Computed values

Formula  Symmetry  System  measured  Method  Remark  Result
TlTi$_{3}$Te$_{6}$  P-3m1  -  -  r²SCAN  -  magnetic moment 0.00 μB/atom
B2 ScRu  Pm-3m  -  -  isotropic Eliashberg theory in r2SCAN  -  superconducting temperature by isotropic Eliashberg theory in r2SCAN, with any correction for spin-orbit coupling 0.1 K
Ca$_{2}$NbO$_{3}$N  Cmc2$_{1}$  -  -  r²SCAN  -  elastic constant (C44) 52.7 GPa; elastic constant (C55) 61.4 GPa; elastic constant (C66) 60.9 GPa
BeCdSe$_{2}$  Pna2$_{1}$  -  -  PBEsol  -  static dielectric constant 9.8
K2MnAuBr6  I4/m  -  -  r2SCAN+SOC  -  orbital moments (spins along c, Mn) 0.001 μB; orbital moments (spins along c, Au) 0.188 μB; orbital moments (spins along [0.85 1 0], Mn) 0.010 μB; orbital moments (spins along [0.85 1 0], Au) 0.064 μB
tetragonal barium molybdate  -  Li dopant on a Mo site, 1 in every 8 substituted  undoped BaMoO4 (I41/a): band gap = 4.43 eV (Urbach fit of absorption edge)  HSE06  doubtful  calculated widest gap near the Fermi level 2.165 eV
In$_{6}$IrO$_{12}$  R-3  -  -  r²SCAN  -  largest atomic moment 1.14 μB; magnetisation 0.00 T; lead of parallel spins over the best other order -5 meV per magnetic atom
scheelite-type CaWO$_{4}$(001)/monoclinic TaON(100) stack  -  -  -  r2SCAN+rVV10 with HSE06 band edges  -  valence offset (film less substrate) -2.27 eV; conduction offset (film less substrate) 0.236 eV
Ba$_{2}$LaNbO$_{6}$  C2/m  holes in the valence band  -  HSE06+SOC  -  highest power factor over relaxation time (300 K) 24 ×10¹⁰ W/(m K² s); highest power factor over relaxation time (600 K) 35 ×10¹⁰ W/(m K² s); highest power factor over relaxation time (900 K) 41 ×10¹⁰ W/(m K² s)
GdPtCrO6  P-31c  -  -  HSE06  -  calculated least direct gap 0.97 eV
ScAu$_{2}$Sb  I4/mmm  -  -  PBEsol  without LO-TO splitting  highest zone-center phonon 224 cm-1
Y$_{5}$Rh$_{3}$  P4/mmm  -  -  r²SCAN  -  formation energy -0.64 eV/atom
RbPb$_{2}$Nb$_{3}$O$_{10}$  P4/mmm  -  -  r2SCAN shifted to the HSE06 gap  -  refractive index at 589 nm (across c) 2.31; refractive index at 589 nm (along c) 2.29
sulvanite-type copper vanadium telluride  -  interstitial Cu, under the most favorable growth conditions for the defect  -  r2SCAN+rVV10 with HSE06 band edges  -  formation energy with Fermi level in mid gap 0.56 eV
Ba$_{3}$Sn$_{2}$S$_{7}$  P2$_{1}$/c  temperature: 300 K  -  r2SCAN+rVV10  -  cubic forces at classical thermal displacements percent of harmonic 20; four phonon percent of heat carrying phonons scattering 19; tunnelling percent of conductivity 43
Ni$_{2}$Sc$_{2}$O$_{7}$  Fd-3m  -  -  r2SCAN+U+SOC  The undoped crystal's own electrons and holes change the coefficient by 10 μV/K or more up to 10¹⁹ per cm³ at 900 K, and the second set's often at heavier doping and lower temperature too. Those values hang on the gap, and on giving electrons and holes the same relaxation time. HSE06 gives these bands a gap of 1.99 eV  undoped Seebeck coefficient with scattering by density of states (600 K) -725 μV/K; undoped Seebeck coefficient with scattering by density of states (900 K) -501 μV/K
thallium tin trichloride  P-1  neutral interstitial Sn, pure-element reservoirs, 30-atom supercell  -  rev-vdW-DF2  doubtful: it includes the strain energy of another functional's geometry  formation energy 1.55 eV
hexagonal MnAs(10-11) on top of rhombohedral NaLuS$_{2}$(0001)  -  -  -  r2SCAN+rVV10  this method failed a lab check: work of separation  work of separation 0.885 J/m²
ScPt$_{2}$  Pnma  -  -  r²SCAN  -  resistivity times mean free path along worst axis 21.9 ×10⁻¹⁶ Ω m²
NdOs$_{2}$Si$_{2}$  I4/mmm  -  -  r²SCAN  -  shear modulus 94.2 GPa; Young's modulus 235 GPa; Poisson ratio 0.25; density 11.1 g/cm³; hydrostatic bulk modulus 156 GPa; universal anisotropy index 0.18
W3MoTe2Se4S2  P3m1  -  -  r2SCAN+rVV10  -  formation energy -0.53 eV/atom
r-BN  R3m  -  BN (phase not stated): electronic permittivity = 4.5  r²SCAN  -  electronic permittivity by r2SCAN 3.72
HfZr$_{2}$Se$_{4}$  C2/m  -  -  r²SCAN  -  shear modulus 41.9 GPa; Young's modulus 107 GPa; Poisson ratio 0.28; density 7.13 g/cm³; hydrostatic bulk modulus 78.9 GPa; universal anisotropy index 0.76
gamma-tantalum oxynitride  -  Ti dopant on a Ta site, 4i site at (0.19, 0, 0.8), under the growth conditions most favorable for the defect  -  r2SCAN with HSE06 band edges  further charges may be stable  formation energy with Fermi level at valence band top (charge -1) 3.27 eV; formation energy with Fermi level at valence band top (charge -2) 6.69 eV
KS8Ti5  C2/m, #12  -  -  r²SCAN  -  volume 18.9 Å³/atom
Ga$_{6}$AsBi$_{5}$  R3  fixed Ga$_{6}$AsSb$_{5}$ cell  -  r²SCAN  -  mean distance to the nearest neighbour 2.558 Å; mean distance from the Bi site to its 4 nearest neighbours 2.666 Å
C$_{14}$H$_{14}$Br$_{2}$N$_{4}$Pb  P2/c  -  -  r2SCAN+rVV10 shifted to the HSE06 gap  -  refractive index at long wavelengths 1.83; electronic permittivity 3.35; refractive index at 589 nm 1.91; birefringence at long wavelengths 0.315; birefringence at 589 nm 0.412; Abbe number 12
Ca$_{2}$Hf$_{7}$O$_{16}$  R-3  O vacancy, growth environment most conducive to this defect, lattice site 6c (0, 0, 0.43)  -  r2SCAN with HSE06 band edges  further charges may be stable  formation energy with Fermi level at valence band top (charge +2) -7.60 eV; formation energy with Fermi level at valence band top (charge +1) -3.33 eV
silver orthoborate  R-3c  N dopant on an O site  -  r2SCAN with HSE06 band edges  -  transition level above valence band (+1/0) 0.60 eV; transition level below conduction band (+1/0) 1.62 eV; transition level above valence band (0/-1) 1.54 eV; transition level below conduction band (0/-1) 0.67 eV
Sr$_{2}$Cu$_{3}$O$_{4}$Br$_{2}$  I4/mmm  -  -  HSE06  -  electronic permittivity 3.76; refractive index 1.94; birefringence 0.231; reflectance below the gap 0.102; electronic polarisability 23.1 Å³ per formula unit
HfO2  -  C migration by the vacancy mechanism, monoclinic, on O's site, paired with a vacancy of O, charge 0  -  r²SCAN  this method missed its lab check  migration barrier (along [0 1 0]) 2.71 eV
Si$_{7}$C  P-43m  -  -  HSE06+SOC  -  electron effective mass 0.23 m_e